- TiInAu2 (Fm-3m, Z = 4, diffraction): unit cell volume (measured) 278.1 Å³
- TiNiO3 (R-3, hexagonal axes, 30 atoms per cell, powder, X-ray diffraction): unit cell volume (measured) 302.4 Å³
- Ta (Im-3m, 2 atoms per cell, X-ray powder diffraction): unit cell volume (measured) 36.07 Å³
- C9H7ClN2S2 (P21, 42 atoms per cell, 298 K, diffraction): unit cell volume (measured) 537.9 Å³
- Tl2LiGaF6 (12L elpasolite, Cs2NaCrF6 type, R-3m, hexagonal axes, 60 atoms per cell, metastable high-pressure form): unit cell volume (measured) 873.5 Å³
- UAgCu4 (AuBe5 type, F-43m, Z = 4): unit cell volume (measured) 360.2 Å³
- Zn36Ga5Ni8 (P-43m, Z = 1, diffraction): unit cell volume (measured) 692.8 Å³
- YNi2B2C (body-centered tetragonal, I4/mmm, 12 atoms per cell, single crystal, x-ray diffraction): unit cell volume (measured) 131.7 Å³